When CdTe (P63mc) is measured, the band gap is 1.47 eV (film, UV-Vis absorption).
Task: estimate the PBEsol result for hexagonal CdTe (at 2 GPa).
Answer: theoretical bandgap energy 0.81 eV

Q: What does HSE06 give for Ga2MnI2Cl6 (C2/m)?
A: The theoretical bandgap energy is 3.84 eV.

Q: What does r2SCANh give for Cd2CaAsSb (P3m1)?
A: The theoretical bandgap energy is 0.59 eV.

Task: estimate the r²SCAN result for Fe4DySi2 (Pnnm) (remark: 4f levels left out).
Answer: theoretical bandgap energy 0.00 eV